PET-OMat-S (machine-learned potential) predicts that titanium platinum lead silicide (Ti2Pt2PbSi) [R3m] has a lowest Γ-point phonon frequency excluding acoustic modes (imaginary reported as negative) of 73.41 1/cm.

rVV10 gives beryllium selenide (BeSe) [P4/nmm] (uniaxially strained by +0.5% along [100]) a lowest Γ-point phonon frequency excluding acoustic modes (imaginary reported as negative) of 124.4 1/cm.

GGA-PBEsol predicts that intermetallic La4YSn3 [I4/mcm] has a lowest Γ-point phonon frequency excluding acoustic modes (imaginary reported as negative) of 45.13 1/cm.

HISS predicts that lead cadmium tin sulfide (PbCdSnS3) [P3m1] ((0001) biaxial strain, ε = -1.5%) has a lowest Γ-point phonon frequency excluding acoustic modes (imaginary reported as negative) of 18.70 1/cm.

rVV10 predicts that lutetium lead fluoride (Lu2PbF2) [R-3m] has a lowest Γ-point phonon frequency excluding acoustic modes (imaginary reported as negative) of 28.93 1/cm.

GGA-PBEsol gives intermetallic MgRuIn [Pmmm] a lowest Γ-point phonon frequency excluding acoustic modes (imaginary reported as negative) of 123.0 1/cm.

HSE06 hybrid DFT predicts that lanthanum ruthenium osmium silicide (LaRuOsSi2) [I-4m2] has a lowest Γ-point phonon frequency excluding acoustic modes (imaginary reported as negative) of 118.0 1/cm.

GGA-PBEsol gives cesium zinc aluminum fluoride (CsZnAlF6) [P312] a lowest Γ-point phonon frequency excluding acoustic modes (imaginary reported as negative) of 58.39 1/cm, an average high-frequency dielectric constant of 2.058, an isotropically averaged refractive index n(λ → ∞) of 1.435 and a Δn (ne − no) of -0.014.

As measured, CoPdO2 (delafossite 3R, R-3m) has a resistivity of 3.1 μΩ cm (in the basal plane, 295 K, four-wire transport on focused-ion-beam-patterned crystal). As measured, unstrained CoPdO2 (R-3m) has a resistivity of 1070 μΩ cm (single crystal, along c, 300 K). GGA-PBEsol predicts that delafossite CoPdO2 [R-3m] (uniaxially strained by +0.5% along [0001]) has a lowest Γ-point phonon frequency excluding acoustic modes (imaginary reported as negative) of 160.3 1/cm, a phonon-limited basal-plane resistivity at room temperature of 3.003 uOhm cm, a phonon contribution to the c-axis resistivity at room temperature of 371.9 uOhm cm, a dimensionless electron–phonon coupling λel-ph of 0.053 and an electron MFP at room temperature of 47.88 nm.

r2SCAN meta-GGA gives Lu2N [R-3m] a lowest Γ-point phonon frequency excluding acoustic modes (imaginary reported as negative) of 104.3 1/cm, a phonon-limited basal-plane resistivity at room temperature of 28.57 uOhm cm, a phonon contribution to the c-axis resistivity at room temperature of 82.74 uOhm cm, a dimensionless electron–phonon coupling λel-ph of 0.466 and an electron MFP at room temperature of 4.175 nm.

SevenNet-0+D3(BJ) (machine-learned potential) gives ordered Hf0.25Zr0.75Cl2 [R3m] a lowest Γ-point phonon frequency excluding acoustic modes (imaginary reported as negative) of 43.65 1/cm.

GGA-PBEsol predicts that strontium nickel copper antimonide (Sr2NiCuSb2) [P-6m2] ((0001) biaxial strain, ε = -1.2%) has a lowest Γ-point phonon frequency excluding acoustic modes (imaginary reported as negative) of 63.54 1/cm.

PET-OMAD-S+D3(BJ) (machine-learned potential) predicts that Sr2SI2 [P-3m1] has a lowest Γ-point phonon frequency excluding acoustic modes (imaginary reported as negative) of 49.35 1/cm.

r2SCAN meta-GGA predicts that Cd4HgSeTe4 [R3m] ((0001) biaxial strain, ε = +0.75%) has a lowest Γ-point phonon frequency excluding acoustic modes (imaginary reported as negative) of 18.03 1/cm.

r2SCAN meta-GGA gives intermetallic HfIn2Ga [I-4m2] (lattice fixed to that of HfIn2Al) a lowest Γ-point phonon frequency excluding acoustic modes (imaginary reported as negative) of 59.40 1/cm.

PET-OMat-S (machine-learned potential) predicts that intermetallic LaMnAl4 [Pmma] has a lowest Γ-point phonon frequency excluding acoustic modes (imaginary reported as negative) of 94.87 1/cm.

r²SCAN+rVV10 predicts that gallium selenide (Ga2Se3) [Pnma] (lattice fixed to that of Sb2Se3) has a lowest Γ-point phonon frequency excluding acoustic modes (imaginary reported as negative) of -48.36 1/cm.

BEEF-vdW predicts that Sr2CdSeO6 [Fm-3m] has a lowest Γ-point phonon frequency excluding acoustic modes (imaginary reported as negative) of -168.3 1/cm.

r2SCAN meta-GGA gives AlIn2As2Sb [I-4m2] (P = 1.5 GPa) a lowest Γ-point phonon frequency excluding acoustic modes (imaginary reported as negative) of 41.98 1/cm, a lattice thermal conductivity at room temperature, averaged over x, y and z of 11.11 W/m·K, a κL perpendicular to c at room temperature of 13.00 W/m·K and an isotropic average of the lattice thermal conductivity tensor at room temperature in the absence of isotopic disorder of 11.14 W/m·K.

r2SCAN meta-GGA gives calcium lead bismuth antimonide (Ca3Pb6BiSb2) [C2/m] (lattice fixed to that of Ca3In6BiSb2) a lowest Γ-point phonon frequency excluding acoustic modes (imaginary reported as negative) of 25.00 1/cm.

r²SCAN+D3(BJ) predicts that zinc hafnium nitride (ZnHfN2) [I-42d] (+2.4% biaxial strain in (001), no Poisson relaxation) has a lowest Γ-point phonon frequency excluding acoustic modes (imaginary reported as negative) of 139.2 1/cm, an average high-frequency dielectric constant of 6.223, an isotropically averaged refractive index n(λ → ∞) of 2.495 and a Δn (ne − no) of 0.038.

MACE-MPA-0 (machine-learned potential) predicts that lutetium copper oxide (LuCuO2) [R-3m] has a lowest Γ-point phonon frequency excluding acoustic modes (imaginary reported as negative) of 105.2 1/cm.

SG4 gives francium rubidium hydride (Fr2RbH3) [I4/mmm] (-3% biaxial strain in (100), no Poisson relaxation) a lowest Γ-point phonon frequency excluding acoustic modes (imaginary reported as negative) of 23.55 1/cm.

PET-OMat-S+D3(BJ) (machine-learned potential) gives CdSrSSe [R3m] a lowest Γ-point phonon frequency excluding acoustic modes (imaginary reported as negative) of 80.78 1/cm.

HSE06 hybrid DFT gives Heusler SnMnCo2 (remark: doubtful) a lowest Γ-point phonon frequency excluding acoustic modes (imaginary reported as negative) of 154.2 1/cm.

HSE06 hybrid DFT predicts that ordered Ti0.5Hf0.5O2 [I4_1/a] has a lowest Γ-point phonon frequency excluding acoustic modes (imaginary reported as negative) of 130.2 1/cm.

r²SCAN+D3(BJ) gives Ga4TeSeS2 [Cm] ((100) biaxial strain, ε = +1%) a lowest Γ-point phonon frequency excluding acoustic modes (imaginary reported as negative) of 60.36 1/cm.

r2SCAN meta-GGA predicts that ordered Hf0.75Ti0.25O2 [P-43m] has a lowest Γ-point phonon frequency excluding acoustic modes (imaginary reported as negative) of 101.1 1/cm, a lattice thermal conductivity at room temperature, averaged over x, y and z of 4.041 W/m·K and an isotropic average of the lattice thermal conductivity tensor at room temperature in the absence of isotopic disorder of 4.046 W/m·K.

vdW-DF3-opt2 predicts that intermetallic Li5Pt [P-62m] has a lowest Γ-point phonon frequency excluding acoustic modes (imaginary reported as negative) of 131.2 1/cm.

r2SCAN meta-GGA predicts that MgCu2SiTe3Se [Cm] has a lowest Γ-point phonon frequency excluding acoustic modes (imaginary reported as negative) of 52.80 1/cm.

HSE06 hybrid DFT gives Ti2GaN [R-3m] (at 20 GPa) a lowest Γ-point phonon frequency excluding acoustic modes (imaginary reported as negative) of 160.3 1/cm.

rigid-ion Morse (force field) gives ZnSiO3 [R32] a lowest Γ-point phonon frequency excluding acoustic modes (imaginary reported as negative) of 146.0 1/cm.